Calculated properties

Measurements on C (diamond, Fd-3m) at ambient pressure find a smallest direct gap of 7.4 eV (300 K). GGA-PBEsol gives C [Fd-3m] (at 10 GPa) a calculated Eg^dir of 5.628 eV. Experimentally, CdSiO3 (P21/c) has a band gap of 5.1 eV (powder, 10 K, synchrotron UV-VUV luminescence excitation edge). GGA-PBEsol gives CdSiO3 [Cm] a calculated Eg^dir of 0.794 eV. HSE06@PBE gives a sheet of InGaSeTe [R3m] (2 layers) a calculated Eg^dir of 1.726 eV. HSE06@PBE gives antifluorite lithium sulfide [Fm3̄m, no. 225] (+2.4% biaxial strain parallel to (111)) a calculated Eg^dir of 5.095 eV.